Computed values

When Sn2NiCo3 in P21/m is calculated with r²SCAN, the enthalpy of formation is 0.00 eV per atom.
When Cu2P7 in C2/m is calculated with r²SCAN, the conduction-band Fröhlich electron–phonon coupling constant is 0.038, the stabilisation energy of the electron polaron is 1.2 meV, the electron polaron mass is 0.78 m_e, the hole Fröhlich parameter αh is 0.031, the binding energy E_pol of a hole polaron is 0.96 meV and the hole polaron effective mass is 0.52 m_e.
We ran Boltzmann equation in PET-MAD, on a structure that the potential relaxed and DFT didn't on PbY3BiSi3O13 in P63 (temperature: 300) and found that its relative coherence contribution to the lattice thermal conductivity at 300 K (BTE, machine-learned potential) is 54.04 %, its Γ_4ph/Γ_total of heat-carrying modes (300 K, BTE, ML potential) is 12.8 %, its phonon mean free path at which the normalized cumulative κL reaches 0.5 (BTE with an MLFF, T = 300 K) is 2.7 nm, its 300 K lattice thermal conductivity (LTC) along a from the Peierls–Boltzmann equation using a machine-learned potential is 0.89 W/m·K, its MLIP-based phonon thermal conductivity in the b direction at 300 K from Boltzmann transport theory is 0.89 W/m·K and its lattice thermal conductivity along the c axis at 300 K (BTE, MLIP) is 1.81 W/m·K.
We ran r²SCAN on SnGa3Sr2 in Fmmm and found that its per-atom electron population of the occupied Ga(4s) states is 1.1, its occupied Ga 4s band centre relative to EF is -6.90 eV, its per-atom electron population of the occupied Ga(4p) states is 2.6, its occupied Ga 4p band centre relative to EF is -2.52 eV, its per-atom electron population of the occupied Sn(5s) states is 1.3 and its occupied Sn 5s band centre relative to EF is -7.85 eV.
We ran HSE on AgPdS2O8 in C2/m and found that its computed E_gap is 1.23 eV.
We ran r2SCAN+rVV10 and r2SCAN on Ga4SnSb2Te in I-42m and found that its conduction-band Fröhlich electron–phonon coupling constant is 0.028, its stabilisation energy of the electron polaron is 0.63 meV, its electron polaron mass is 0.029 m_e, its hole Fröhlich parameter αh is 0.088, its binding energy E_pol of a hole polaron is 2.0 meV and its average longitudinal optical (LO) phonon energy is 23 meV.
We ran r2SCAN+SOC on electrons in the conduction band of GaCsS2-mC16 and found that its highest power factor normalised by the relaxation time at 300 K is 20 ×10¹⁰ W/(m K² s), its highest power factor normalised by the relaxation time at 600 K is 42 ×10¹⁰ W/(m K² s) and its highest power factor normalised by the relaxation time at 900 K is 55 ×10¹⁰ W/(m K² s).
When Ga8Au3Mg3 in Immm is calculated with r²SCAN, the unscreened Drude plasma energy is 4.77 eV, the minimum unscreened ħω_p over polarizations is 4.12 eV, the lowest volume plasmon energy Ep is 13.86 eV, the localised surface plasmon Q factor (−ε1/ε2) for 633 nm light is 0.37, the solar-weighted absorptance of an optically thick sample is 30 % and the daylight transmittance of a 10 nm film is 11 %.
When Al2Fe6N in P4/mmm is calculated with GGA-PBEsol, the ρ is 6.964 g/cm^3, the mean nearest-neighbour distance is 2.146 angstrom, the cell length a is 3.714 angstrom, the unit-cell parameter c is 6.966 angstrom and the Al-site bond length averaged over the 12 nearest neighbours is 2.574 angstrom.
We ran PBEsol+DMFT on a (110) slab of Al2FeSc in P4/mmm (4.1 Å slab) and found that its maximum long-time d-shell magnetic moment in the paramagnetic phase is 1.999 μ_B and its maximum instantaneous local moment of a d shell is 2.368 μ_B.
We ran r2SCAN with HSE06 band edges on a F dopant on an O site in double perovskite YBa2SbO6 and found that its 300 K emission peak width (FWHM) for capture of a VBM hole by the -1 charge state is 0.77 eV.
When AlCoF5 in C2/m is calculated with r2SCAN+U, the computed E_gap is 3.97 eV.
When NaGdTiO4 in Pbcm is calculated with r²SCAN, the elastic constant C44 is 82.3 GPa, the elastic constant C55 is 49.8 GPa and the elastic constant C66 is 54.1 GPa.
We ran r²SCAN on Mn2Sr2OSe2F2 in I4/mmm (T = 300 K) and found that its median mean free path of heat-carrying phonons is 3.9 nm, its median group velocity of heat-carrying phonons is 2.3 km s⁻¹ and its median relaxation time of heat-carrying phonons is 2.0 ps.
We ran HSE on LuSi2TaO8 in I-4m2 (remark: doubtful: it includes the strain energy of another functional's geometry) and found that its enthalpy of formation is -3.08 eV per atom.
We ran r2SCAN+rVV10 on ZrTeS4 in P2/m and found that its G is 22.9 GPa, its Young's modulus E is 56.3 GPa, its Poisson's coefficient ν is 0.23, its ρ is 4.02 g/cm^3, its bulk modulus of elasticity is 26.1 GPa and its elastic anisotropy (universal index) is 5.0.
We ran r²SCAN on SrRuVO6 in P3 (at 600 K) and found that its cutoff frequency for 50% of the phonon heat transport in 100 nm grains is 68 cm^-1 and its cutoff frequency for 90% of the phonon heat transport in 100 nm grains is 195 cm^-1.
We ran r2SCAN+rVV10 on Cu2HfRuS5 in P21/c and found that its net magnetization is 0.00 μ_B/atom.
We ran HSEsol on Pd3Gd in Pm-3m and found that its cell length a is 4.072 angstrom. Experimentally, it has a = 4.08 Å (diffraction).
We ran r2SCAN+rVV10 on PtCaSb in F-43m and found that its incompressibility is 85 GPa.
When Ga2ZnSiAs4 in I-42m is calculated with r²SCAN (remark: signs depend on the cell's orientation), the piezoelectric constant e14 is 0.14 C/m² and the piezoelectric constant e36 is 0.19 C/m².
We ran r²SCAN on ThMn12 in I-4m2 and found that its enthalpy of formation is 0.01 eV per atom.
We ran DD-RSH-CAM on Li on Be's site in Hg2BeTe3 in Cmc21 and found that its acceptor ionization energy (0/1-) is 0.02 eV and its (0/1-) level's depth below the conduction band minimum is 1.41 eV.
When Ag2NdSi2 in I4/mmm is calculated with anisotropic Eliashberg theory in r2SCAN, the r2SCAN superconducting critical temperature from the anisotropic Eliashberg equations with any spin–orbit coupling (SOC) correction applied is 0.0 K.